| Formula | Symmetry | Theory | Result | measured |
|---|---|---|---|---|
| Cu2BeGeS4 | I-42m | DFT-r2SCAN | crystal density 4.08 g/cc; ΔE vs. competing phases 26 meV atom⁻¹; E$_{coh}$ per atom 4.00 eV/atom | - |
| Be$_{2}$SeS | No. 115 | r²SCAN shifted to the HSE06 gap | n$_{o}$(589 nm) 2.36; refractive index at 589 nm for light polarized along c 2.37 | - |
| Cu2HgSnTe3Se | Cm | r²SCAN+rVV10 | stiffness coefficient c$_{46}$ -0.4 GPa | - |
| Sn$_{2}$Ru | No. 140 | DFT-HSE06 | mean atomic volume 19.3 Å^3/atom | volume 19.37 Å³/atom (diffraction) |